Compound  Space group  Method  Result  measured
MnFe2I8  C2/m  HSE06 hybrid DFT  computed direct band gap 2.09 eV; computed E_gap with SO coupling 1.93 eV  -
Sr2TeBrCl  C2/m  HSE06 hybrid DFT  computed direct band gap 3.72 eV; computed E_gap with SO coupling 3.59 eV; computed lowest direct energy gap with spin–orbit effects 3.59 eV  -
Rb2Sn2BiAs  P3m1  r2SCAN+rVV10  computed direct band gap 0.22 eV; computed E_gap with SO coupling 0.00 eV  -
Sc3MoO7  C2221  r2SCAN+U  computed direct band gap 1.31 eV; computed E_gap with SO coupling 1.07 eV  -
CaSiP2  P41212  HSE06 hybrid DFT  computed direct band gap 1.72 eV; computed E_gap with SO coupling 1.72 eV  -
Rb2YUSe4  P2/m  HSE06 hybrid DFT  computed direct band gap 0.94 eV  -
C7H7IO2  P21  HSE06 hybrid DFT  computed direct band gap 3.42 eV; computed E_gap with SO coupling 3.27 eV; computed lowest direct energy gap with spin–orbit effects 3.30 eV  -
EuIrAgH6  F-43m  HSE06 hybrid DFT  computed direct band gap 1.74 eV  -
orthorhombic antiperovskite Ca3SiO  Pnma  r2SCAN meta-GGA  computed direct band gap 0.33 eV  band gap = 0.87 eV (powder, diffuse reflectance)
SrGeIrO6  P-31c  HSE06 hybrid DFT  computed direct band gap 1.83 eV  -
CuZn2GaS4  I-42m  HSE06 hybrid DFT  computed direct band gap 2.63 eV; computed E_gap with SO coupling 2.62 eV  -
wurtzite GaSb  P63mc  HSE06 hybrid DFT  computed direct band gap 0.74 eV; computed E_gap with SO coupling 0.48 eV; computed lowest direct energy gap with spin–orbit effects 0.48 eV  GaSb (P63mc): band gap = 0.84 eV (nanostructure, monochromated valence EELS onset)
Ca2Tc3O8  C2/m  HSE06 hybrid DFT  computed direct band gap 3.15 eV  -
Li4Hf3S8  R-3m  HSE06 hybrid DFT  computed direct band gap 2.18 eV; computed E_gap with SO coupling 2.11 eV; computed lowest direct energy gap with spin–orbit effects 2.11 eV  -
PbTi2O5  C2  HSE06 hybrid DFT  computed direct band gap 3.77 eV  -
La2Tc2O7  Fd-3m  HSE06 hybrid DFT  computed direct band gap 2.92 eV  -